DFT-PBEsol predicts that K2PbSTe [P2_1/m, monoclinic] ([100], [010] shear strain component = +2.4%) has a lowest zone-center optical phonon frequency (negative if imaginary) of 35.29 cm^-1, a mean high-frequency relative permittivity of 5.661 and an isotropically averaged refractive index n(λ → ∞) of 2.379.
DFT-r2SCAN gives BaSr7MnTi7O24 [R3m, rhombohedral] a ΔEf of -3.34 eV per atom.
DFT-r2SCAN predicts that intermetallic SrYGa [Cmcm, orthorhombic] has an elastic stiffness constant C11 of 71.8 GPa, an elastic stiffness constant C12 of 16.1 GPa, an elastic stiffness constant C13 of 21.3 GPa, an elastic stiffness constant C22 of 34.2 GPa, an elastic stiffness constant C23 of 10.2 GPa and an elastic stiffness constant C33 of 77.1 GPa.
DFT-r2SCAN predicts that intermetallic NiRh3Pt4 [C2/m, monoclinic] has a calculated Eg (with SOC) of 0.00 eV.
DFT-r2SCAN predicts that intermetallic Co5Pt6Cu [Cmmm, orthorhombic] has a Drude plasma energy ħΩ_p of 5.78 eV, an rms electron group velocity at EF of 5.10 ×10⁵ m/s, a ρ0λ product of 10.4 ×10⁻¹⁶ Ω m², a minimum unscreened plasma frequency of 5.18 eV, a plasma frequency along the direction where it is highest of 6.14 eV and a resistivity–mean free path product along the best axis of 8.77 ×10⁻¹⁶ Ω m².
DFT-r2SCAN predicts that thallium manganese fluoride (TlMnF6) [R-3, rhombohedral] has a polycrystalline shear wave velocity of 1.630 km/s and a Debye characteristic temperature from elastic data of 216.0 K.
r²SCAN+rVV10 predicts that ordered Cs0.5K2.5OI [Cmmm, orthorhombic] has an average atomic basin volume of cesium from Bader analysis of 36.4 Å³, an average atomic basin volume of potassium from Bader analysis of 22.4 Å³, an average atomic basin volume of oxygen from Bader analysis of 21.9 Å³ and an average atomic basin volume of iodine from Bader analysis of 57.7 Å³.
r²SCAN+rVV10 gives C16H12O11U [P-1, triclinic] a ΔEf of -0.77 eV per atom.
DFT-r2SCAN predicts that tantalum iron boride (Ta3FeB7) [Cmcm, orthorhombic] has an ε1 at 633 nm of -5.1 and an absorptive part ε2 of the complex permittivity for 633 nm light of 27.
DFT-r2SCAN gives intermetallic Pd3Cu4Au2 [C2/m, monoclinic] an ε″ (interband, 0.5 eV) of 48, an ε″ (interband, 0.75 eV) of 42, an ε″ (interband, 1 eV) of 30, an ε″ (interband, 1.25 eV) of 25, an ε″ (interband, 1.5 eV) of 22 and an ε″ (interband, 2 eV) of 16.
r²SCAN+rVV10 gives NH3 [P2_13, cubic] a minimum N–H interatomic distance of 1.02 angstrom.
G0W0@HSE06 with spin-orbit coupling gives Sc4GeTe4 [C2/m] a signed inversion gap at the G0W0 level (negative when bands are inverted) of 0.66 eV and a G0W0 class margin of 0.66 eV.
MACE-MPA-0 (machine-learned potential) predicts that K3TeO4Cl [P-43m] (remark: without LO-TO splitting) has a top zone-centre optical mode of 720 cm^-1.
DFT-r2SCAN predicts that intermetallic PuMnAl2 [Cmcm, orthorhombic] has an elastic shear modulus of 43 GPa and a Young's modulus (Y) of 108 GPa.
r²SCAN+rVV10 predicts that SnS [Cmc21] has a mean atomic volume of 24.7 Å³ per atom. Experiment gives SnS (Pnma) a volume of 24.31 Å³/atom (diffraction).
DFT-r2SCAN predicts that TiTaCu [P4/nmm] has a mean atomic volume of 15.5 Å³ per atom.
r²SCAN+rVV10 gives a cubic ZrO2(111)/orthorhombic SrGd2O4(100) stack a W_sep of 1.22 J m⁻², a shortest nearest-neighbour distance across the interface of 2.00 angstrom and an interface dipole potential of 1.87 eV.
r²SCAN+rVV10 gives the (10-13) surface of InGeTe3 [P-31m] (ending in Te over Te, half a plane of Ge, Te, In, Te and Te) a calculated surface bandgap Eg of 0.73 eV.
r²SCAN+U+rVV10 predicts that MnBrCl [C2/m, monoclinic] has a mh* (DOS) of 4.3 m_e, a VB effective density of states at 300 K of 2.2e+20 cm⁻³ and an energy separation to the next valence band of the same spin of 0.00 eV.
DFT-r2SCAN predicts that BaTl2O4 [Cmcm] (+1.5% uniaxial strain along [001]) has a strain energy of 0.993 meV per atom and a uniaxial stress σ (positive in tension) of 1.414 GPa.
DFT-r2SCAN gives intermetallic Sc4Ni2PdCu [R-3m, rhombohedral] a N_3d(EF) of Sc in states/(eV·Sc atom) of 0.58, a N_3d(EF) of Ni in states/(eV·Ni atom) of 0.40, a N_4d(EF) of Pd in states/(eV·Pd atom) of 0.17 and a N_3d(EF) of Cu in states/(eV·Cu atom) of 0.091.
DFT-r2SCAN gives palmierite (K2Pb(SO4)2) a m*_DOS (electrons) of 2.5 m_e, a conduction band effective density of states Nc at 300 K of 9.8e+19 cm⁻³, a ΔE to next CB of 0.93 eV, a hole eff. mass of 3.3 m_e, a mh* (DOS) of 9.2 m_e and a VB effective density of states at 300 K of 7e+20 cm⁻³.
r²SCAN+rVV10 gives barium strontium gallium arsenide (Ba2SrGa2As4) [C2/m, monoclinic] a m* of holes at 8° from the normal to (001) of 0.31 m_e, a hole effective mass along the b axis of 0.95 m_e and a valence-band hole effective mass at an angle of 8° to a of 0.99 m_e.
r²SCAN with HSE06 band edges predicts that oxygen-site chlorine in ZnWO3F2 [Cmcm, orthorhombic] (crystallographic site 8f, atomic coordinates (0, 0.16, 0.11)) has a charge-state transition level (+/0) referenced to the VBM of 3.83 eV and a charge-state transition level (0/-) referenced to the VBM of 4.90 eV.
DFT-r2SCAN gives intermetallic Cr3CoIr4 [I4/mmm, tetragonal] an elastic shear modulus of 164 GPa, a Young's modulus (Y) of 402 GPa, a Poisson's ratio σ of 0.23, a ρ of 15.4 g/cc, a K of 247 GPa and an AU of 0.57.
r²SCAN+rVV10 gives C3H5N7O5 [P2_1, monoclinic] an energy above the convex hull of 502 meV per atom, a cohesive energy Ec of 4.34 eV per atom and a ρ of 1.93 g/cc.
DFT-r2SCAN predicts that titanium chromium carbide (Ti2Cr2C3) [C2/m, monoclinic] has an elastic shear modulus of 137 GPa, a Young's modulus (Y) of 334 GPa, a Poisson's ratio σ of 0.22, a ρ of 5.32 g/cc, a K of 197 GPa and an AU of 0.63.
DFT-r2SCAN gives nickel zinc germanide (Ni9Zn2Ge) [P4/mmm, tetragonal] an average atomic basin volume of nickel from Bader analysis of 11.0 Å³, an average atomic basin volume of zinc from Bader analysis of 10.4 Å³ and an average atomic basin volume of germanium from Bader analysis of 12.2 Å³.
DFT-r2SCAN predicts that intermetallic CaMg4Pd15 [P4/mmm, tetragonal] has an EFG Vzz (Ca) of -0.10 ×10²¹ V/m², an asymmetry parameter of the electric field gradient at Ca of 0.00, a magnitude of the Ca quadrupole coupling constant of 0.099 MHz and a highest-frequency Ca NQR line of 0.021 MHz.
DFT-r2SCAN predicts that 2-MnP4 [P-1, triclinic] has a Fröhlich coupling constant α for electrons of 0.254, a polaronic binding energy of a conduction electron of 13 meV, an electron-polaron mass m_pol of 1.2 m_e, a hole Fröhlich parameter αh of 0.265, a hole polaron binding energy of 13 meV and a polaron effective mass mp* (holes) of 1.3 m_e.
r²SCAN + SOC predicts that holes in RbSn2Cl5 [I4/mcm] has a Seebeck coefficient at 300 K and a carrier concentration of 1e+18 cm⁻³ of 663 uV/K, a Seebeck coefficient at 300 K and a carrier concentration of 1e+19 cm⁻³ of 465 uV/K, a Seebeck coefficient at 300 K and a carrier concentration of 1e+20 cm⁻³ of 267 uV/K and a Seebeck coefficient at 300 K and a carrier concentration of 1e+21 cm⁻³ of 80 uV/K.
DFT-PBEsol predicts that the (11-20) surface of Ga5NP3As [R3m] (7.5 Å film) has a surface ionization energy of 5.32 eV.